First-principles data

| Formula | Space group | Case | Functional | Remark | Result | observed |
|---|---|---|---|---|---|---|
| Rh₈Co | I4/mmm, no. 139 | under 8 GPa | DFT (PBEsol) | - | near-Fermi-level density of states (DOS, window half-width ≈ 0.2 eV) 1.386 states/eV per atom; spin polarisation of the electronic states near the Fermi level 9.34 % | - |
| MgPdGa | I4mm, no. 107 | - | SCAN+rVV10 | - | near-Fermi-level density of states (DOS, window half-width ≈ 0.2 eV) 0.270 states/eV per atom; mean magnitude of the group velocity on the Fermi surface 8.940 10⁵ m/s | - |
| VPbO2 | R-3m | - | r2SCAN+rVV10 | - | near-Fermi-level density of states (DOS, window half-width ≈ 0.2 eV) 0.526 states/eV per atom; mean magnitude of the group velocity on the Fermi surface 2.884 10⁵ m/s; spin polarisation of the electronic states near the Fermi level 86.21 %; maximum local spin moment 1.752 μ_B | - |
| In₂Ga₂Sb₃As | R3m, no. 160 | - | MS0 | - | near-Fermi-level density of states (DOS, window half-width ≈ 0.2 eV) 0.058 states/eV per atom | - |
| Ag₃Pt | I4/mmm, no. 139 | - | r2SCAN+SOC | - | near-Fermi-level density of states (DOS, window half-width ≈ 0.2 eV) 0.291 states/eV per atom; mean magnitude of the group velocity on the Fermi surface 8.919 10⁵ m/s | - |
| TaSn₃S₂Se₆ | P2/m, no. 10 | 2D sheet, number of layers: 2 | r2SCAN+D3(BJ)+SOC | - | near-Fermi-level density of states (DOS, window half-width ≈ 0.2 eV) 0.150 states/eV per atom | - |
| Ni₂CuIn | Pmmn, no. 59 | - | DFT (PBEsol) | - | near-Fermi-level density of states (DOS, window half-width ≈ 0.2 eV) 0.467 states/eV per atom | - |
| γ′-trinickel aluminide | Pm-3m, no. 221 | -1% (001) biaxial strain | DFT (r2SCAN) | - | near-Fermi-level density of states (DOS, window half-width ≈ 0.2 eV) 0.586 states/eV per atom; mean magnitude of the group velocity on the Fermi surface 3.126 10⁵ m/s; spin polarisation of the electronic states near the Fermi level -64.36 %; maximum local spin moment 0.329 μ_B; E_strained − E_unstrained 1.751 meV atom⁻¹; avg. in-plane stress (+ = tension) -2.494 GPa | unstrained Ni3Al (cubic Cu3Au type (L1_2), Pm-3m): ordered moment = 0.075 μB (for Ni, magnetisation) |
| YB2C | Pbam | (010) surface, 10.2 Å film | MS-PBEl | - | near-Fermi-level density of states (DOS, window half-width ≈ 0.2 eV) 0.250 states/eV per atom | - |
| Sn₃Se₄Te₂ | P-3m1, no. 164 | in the Pt₃Se₄Te₂ lattice | vdW-DF2 | - | near-Fermi-level density of states (DOS, window half-width ≈ 0.2 eV) 0.478 states/eV per atom | - |
| Na₂PdNiH₆ | P-3m1, no. 164 | - | OFR2 | - | near-Fermi-level density of states (DOS, window half-width ≈ 0.2 eV) 0.130 states/eV per atom | - |
| D019 Fe3Ga | P63/mmc | -2% uniaxial strain along [0001] | TASK | - | near-Fermi-level density of states (DOS, window half-width ≈ 0.2 eV) 0.582 states/eV per atom; spin polarisation of the electronic states near the Fermi level -41.57 %; maximum local spin moment 2.595 μ_B | unstrained Fe3Ga (Fm-3m): ordered moment = 2.18 μB (for Fe, 298 K, site D) |
| HfZrMoRh | P4mm, no. 99 | under 3 GPa | DFT (LDA) | - | near-Fermi-level density of states (DOS, window half-width ≈ 0.2 eV) 0.812 states/eV per atom; mean magnitude of the group velocity on the Fermi surface 3.422 10⁵ m/s | - |
| LaZrCu | Cmcm | - | DFT (PBEsol) | - | near-Fermi-level density of states (DOS, window half-width ≈ 0.2 eV) 1.005 states/eV per atom; VRH shear modulus G 24.42 GPa; Hill-averaged Young's modulus 64.07 GPa; polycrystalline Poisson's ratio ν (Hill average) 0.312; aggregate compressional wave velocity VP 3.499 km s⁻¹; isotropic aggregate VS 1.830 km s⁻¹ | - |
| HfAuCu4 | F-43m | at 2 GPa | WC | - | near-Fermi-level density of states (DOS, window half-width ≈ 0.2 eV) 0.524 states/eV per atom | - |
| Al₃BiTe₂ | I4/mmm, no. 139 | in the In₃BiTe₂ lattice | AM05 | - | near-Fermi-level density of states (DOS, window half-width ≈ 0.2 eV) 0.416 states/eV per atom | - |
| YRu₂B₂ | I4/mmm, no. 139 | - | PBEsol+SOC | - | near-Fermi-level density of states (DOS, window half-width ≈ 0.2 eV) 0.558 states/eV per atom | - |
| Hf6PtAl2 | P-62m | -3% biaxial strain in the (11-20) plane, other dimensions held | optB86b-vdW | - | near-Fermi-level density of states (DOS, window half-width ≈ 0.2 eV) 0.838 states/eV per atom | - |
| ordered TaGe₀.₇₅Sn₀.₂₅ | Pm, no. 6 | - | optB88-vdW | - | near-Fermi-level density of states (DOS, window half-width ≈ 0.2 eV) 0.569 states/eV per atom | - |
| (1 1 0) TaNiGa surface | I4mm, no. 107 | 12.1 Å slab | hybrid DFT (HSE06) | - | near-Fermi-level density of states (DOS, window half-width ≈ 0.2 eV) 0.403 states/eV per atom | - |
| CrFe2Al | F-43m | - | r2SCAN+SOC | - | near-Fermi-level density of states (DOS, window half-width ≈ 0.2 eV) 0.871 states/eV per atom; maximum local spin moment 2.768 μ_B; largest single-atom μ_orb (magnitude) 0.048 μ_B | - |
| Mg₃Cu₃In | R-3m, no. 166 | in the Mg₃Rh₃In lattice | MS0 | doubtful | near-Fermi-level density of states (DOS, window half-width ≈ 0.2 eV) 0.315 states/eV per atom | - |
| Ti₃WNi₂ | P4/mmm, no. 123 | - | DFT (PBEsol) | - | near-Fermi-level density of states (DOS, window half-width ≈ 0.2 eV) 1.167 states/eV per atom; VRH shear modulus G 55.96 GPa; Hill-averaged Young's modulus 152.0 GPa; single-crystal elastic constant C11 250.2 GPa; single-crystal elastic constant C12 164.2 GPa; single-crystal elastic constant C13 134.7 GPa | - |
| MgRhNiIn | F-43m | - | rSCAN | - | near-Fermi-level density of states (DOS, window half-width ≈ 0.2 eV) 0.534 states/eV per atom; mean magnitude of the group velocity on the Fermi surface 4.612 10⁵ m/s | - |
| Co₂Sn₃Pb | Fmm2, no. 42 | under 2 GPa | r2SCAN+SOC | - | near-Fermi-level density of states (DOS, window half-width ≈ 0.2 eV) 0.485 states/eV per atom | - |
| B11 TiAu | P4/nmm | +0.8% uniaxial strain along [001] | DFT (r2SCAN) | - | near-Fermi-level density of states (DOS, window half-width ≈ 0.2 eV) 0.489 states/eV per atom; mean magnitude of the group velocity on the Fermi surface 4.261 10⁵ m/s; E_strained − E_unstrained 0.268 meV atom⁻¹; uniaxial stress (+ tensile, − compressive) 0.793 GPa | - |
| SrNiSn₂Si | I4mm, no. 107 | - | DFT (r2SCAN) | - | near-Fermi-level density of states (DOS, window half-width ≈ 0.2 eV) 0.297 states/eV per atom | - |
| Zr₂MoC₂N | P-3m1, no. 164 | - | MS2 | - | near-Fermi-level density of states (DOS, window half-width ≈ 0.2 eV) 0.327 states/eV per atom | - |
| Fe₂CoGe | P4/mmm, no. 123 | (100) in-plane biaxial strain of +1%, no out-of-plane cell relaxation | optB88-vdW | - | near-Fermi-level density of states (DOS, window half-width ≈ 0.2 eV) 0.976 states/eV per atom; mean magnitude of the group velocity on the Fermi surface 1.864 10⁵ m/s; spin polarisation of the electronic states near the Fermi level -69.08 %; maximum local spin moment 2.341 μ_B | - |
| Pd₅SnSe₂ | I4/mmm, no. 139 | 2D sheet, number of layers: 2 | r2SCAN+D3(BJ) | - | near-Fermi-level density of states (DOS, window half-width ≈ 0.2 eV) 0.448 states/eV per atom | - |
| In₃Al₂N₄As | Imm2, no. 44 | -0.8% (001) biaxial strain | GAM | - | near-Fermi-level density of states (DOS, window half-width ≈ 0.2 eV) 0.083 states/eV per atom; E_strained − E_unstrained 1.050 meV atom⁻¹; avg. in-plane stress (+ = tension) -1.147 GPa | - |
| BaInSi₂Ge | Imm2, no. 44 | in the BaInGa₂Ge lattice | optB88-vdW | - | near-Fermi-level density of states (DOS, window half-width ≈ 0.2 eV) 0.473 states/eV per atom | - |